Computed values

## W2N3 in P63/mmc, O substituting for N (3-fold site), 1 in 24
r2SCAN+rVV10 results
lattice constant a: 2.885 Å
lattice constant c: 15.41 Å
mean distance from the doped site to its 3 nearest neighbours: 2.057 Å
change in volume per atom: -0.082 %

## Pt3 Se6 Ta1 Te2 in P3m1
r2SCAN+D3(BJ) results
lattice constant a: 3.731 Å
lattice constant c: 23.07 Å

## La1 Mg1 Zn1 in P-62m
DFT-PBEsol results
lattice constant a: 7.351 Å
lattice constant c: 4.659 Å
density: 5.224 g/cm³
mean distance to the nearest neighbour: 2.946 Å

## Cu6 La4 Mn1 S10 in P-1
rev-vdW-DF2 results
lattice constant a: 6.528 Å
lattice constant b: 7.300 Å
lattice constant c: 8.801 Å
cell angle α: 83.36 degrees
cell angle β: 74.33 degrees
cell angle γ: 89.86 degrees

## Cu1 In1 S1 Te1 in Cc, Sb_Te defect, on 1 of 8 sublattice sites
DFT (r2SCAN) results
lattice constant a: 8.309 Å
lattice constant b: 8.292 Å
lattice constant c: 7.221 Å
mean distance from the doped site to its 4 nearest neighbours: 2.657 Å
change in volume per atom: -0.089 %

## orthorhombic perovskite BaZrS3
PBE+D3 results
lattice constant a: 7.082 Å
lattice constant b: 9.945 Å
lattice constant c: 6.956 Å
experiment: a = 7.061, b = 9.977 Å (distorted perovskite, Pnma setting, powder XRD, on the paper's own axes)

## Fe1 Na1 O3 in R-3
DFT-PBEsol results
lattice constant a: 4.933 Å
lattice constant c: 15.53 Å
density: 3.862 g/cm³
mean distance to the nearest neighbour: 1.908 Å

## Al3 As5 B2 in Imm2, +1.5% equibiaxial strain in (100)
hybrid DFT (HSE06) results
lattice constant a: 3.690 Å
lattice constant b: 18.97 Å
lattice constant c: 5.518 Å
density: 4.103 g/cm³
mean distance to the nearest neighbour: 2.225 Å
shortest distance from As to its first shell of neighbours: 2.115 Å

## Al3 As1 Ga1 P1 Sb2 in Amm2
DFT (r2SCAN) results
lattice constant a: 4.150 Å
lattice constant b: 8.293 Å
lattice constant c: 11.75 Å
density: 4.106 g/cm³
mean distance to the nearest neighbour: 2.490 Å

## B19 MoIr, [001] axis strained uniaxially by -3%
DFT (r2SCAN) results
lattice constant a: 4.467 Å
lattice constant b: 2.775 Å
lattice constant c: 4.679 Å
density: 16.50 g/cm³
mean distance to the nearest neighbour: 2.708 Å
shortest distance from Ir to its first shell of neighbours: 2.708 Å
experiment: MoIr (Pmma): a = 4.429, b = 2.752, c = 4.804 Å (diffraction, on the paper's own axes)

## Mo, -1.5% equibiaxial strain in (111)
DFT (r2SCAN) results
lattice constant a: 3.139 Å
density: 10.31 g/cm³
mean distance to the nearest neighbour: 2.699 Å
shortest distance from Mo to its first shell of neighbours: 2.699 Å
longest distance from Mo to its first shell of neighbours: 2.774 Å
strain normal to the (111) plane: 1.584 %
experiment: unstrained Mo (Im-3m): density = 10220 kg/m³ (>99% pure); unstrained Mo (bcc, Im-3m): a = 3.141 Å (293 K)

## CsCl-type RhIn in Pm-3m, Al substituting for In, 1 in 16
DFT (r2SCAN) results
lattice constant a: 3.197 Å
mean distance from the doped site to its 8 nearest neighbours: 2.691 Å
change in volume per atom: -1.129 %